PBEsol with the coupling to phonons predicts that LiLa2Pb [Fm-3m] has a Sommerfeld coefficient γ of 12.73 mJ/(mol K²).
PBE+D4 gives NaInO2 [R-3m] (-1.5% uniaxial strain parallel to [0001]) a calculated smallest direct gap of 2.126 eV. Experimentally, unstrained NaInO2 (rhombohedral delafossite, R-3m) has a band gap of 3.9 eV (powder, diffuse reflectance spectroscopy).